Computed values

Calculations on PbPt3SbZn in P1 with r²SCAN yield a volume per atom of 19.7 A^3/atom.
With r²SCAN, we obtain for Al2As4SnZn in I-4 a volume per atom of 24.0 A^3/atom.
Calculations on Mn2NbTe6 in C2/m with rVV10 yield a volume per atom of 26.6 A^3/atom.
Calculations on AlRu2 in P-3m1 with HISS (remark: not the ground state) yield a volume per atom of 13.4 A^3/atom.
With PET-OMat-S (machine-learned potential), we obtain for IrMnNbRu in F-43m a volume per atom of 15.3 A^3/atom.
With r2SCAN-L, we obtain for BrMgO6Tl in P312 a volume per atom of 11.8 A^3/atom.
With rev-vdW-DF2, we obtain for Bi2InRh3 in P-6c2 a volume per atom of 20.9 A^3/atom.
With HSE, we obtain for La4SbP2Te in P2/m a volume per atom of 30.7 A^3/atom.
Calculations on S5TeZr3 in P3m1 (at 6 gigapascals) with optPBE-vdW yield a volume per atom of 21.7 A^3/atom.
With r²SCAN, we obtain for Ag2MgHfO4 in C2/c a volume per atom of 13.5 A^3/atom.
With PET-OMat-S (machine-learned potential), we obtain for ordered Sr0.25Ca0.75O in Pm-3m (+3% (001) biaxial strain) a volume per atom of 15.8 A^3/atom.
Calculations on triclinic CuO4W with MS2 yield a volume per atom of 11.2 A^3/atom. Experimentally, it has a volume of 11.02 Å³/atom (diffraction).
Calculations on Ti3FeIr2 in P4/mmm with GGA-PBEsol yield a volume per atom of 13.9 A^3/atom.
With r²SCAN, we obtain for CuO6PdTe in C2/c a volume per atom of 11.2 A^3/atom.
With LAK, we obtain for AuGaNiTi in F-43m a volume per atom of 15.2 A^3/atom.
With HISS, we obtain for ZrPtGa2 in Cmcm a volume per atom of 16.6 A^3/atom.
Calculations on GaHfRu2 in P4/mmm with r²SCAN yield a volume per atom of 15.1 A^3/atom.
With r2SCAN+rVV10, we obtain for Sb11Sn in P3m1 a volume per atom of 30.4 A^3/atom.
Calculations on BaCaMgP2 in Cmc21 with r2SCAN+rVV10 yield a volume per atom of 26.2 A^3/atom.
Calculations on Br6PoRu in Cm with r2SCAN+rVV10 yield a volume per atom of 31.6 A^3/atom.
With r2SCAN+U, we obtain for F4NiSn in P-1 a volume per atom of 13.4 A^3/atom.
Calculations on CuSnO3 in Pnma with GGA-PBEsol yield a volume per atom of 10.9 A^3/atom.
Calculations on N4WZr4 in I4/m with PET-OMAD-S (machine-learned potential) yield a volume per atom of 12.4 A^3/atom.
With r²SCAN, we obtain for CDyF2Ho in P3m1 a volume per atom of 14.4 A^3/atom.